Calculated properties

compound	symmetry	expt.	method	volume [Å^3/atom]
B2 YZn	-	volume = 22.90 Å³/atom (diffraction)	r2SCAN meta-GGA	22.7
Rb$_{2}$PbZnBr$_{6}$	C2/m	-	r²SCAN+rVV10	31.7
Sr$_{2}$ZnBeF$_{8}$	P2$_{1}$	-	r2SCAN meta-GGA	13.7
Y3C2	P-3m1	-	r2SCAN meta-GGA	21.3